Compound & Space group & Case & Method & Remark & ω$_{max}$(Γ) [1/cm] & measured \\
\hline
FePt$_{2}$ & #71 & - & HSE06 & doubtful: it relaxed to a cell whose proportions differ from the given one's by over 8%; without LO-TO splitting & 225 & - \\
TiPtHg & #129 & - & PBEsol & without LO-TO splitting & 263 & - \\
18H-SiC & #156 & - & r2SCAN & without LO-TO splitting & 969 & SiC (3-layer polytype, F-43m): highest zone-centre phonon 795 cm⁻¹ (Raman) \\
SrYAgS$_{3}$ & #63 & - & r2SCAN & without LO-TO splitting & 296 & - \\
Ca$_{2}$Co$_{2}$B$_{2}$P$_{4}$O$_{16}$(OH)$_{2}$·4H$_{2}$O & #2 & - & r2SCAN+U & has imaginary modes; without LO-TO splitting & 3712 & - \\
SrRh$_{2}$(SeO$_{3}$)$_{4}$ & #10 & - & r2SCAN & without LO-TO splitting & 841 & - \\
Ti$_{2}$TaMo$_{3}$ & #65 & uniaxially strained by -1% along [100] & EAM (force field) & without LO-TO splitting & 291 & - \\
ScTlSnBr6 & P312 & -1.5% uniaxial strain along [1-100] & PBEsol & without LO-TO splitting & 229 & - \\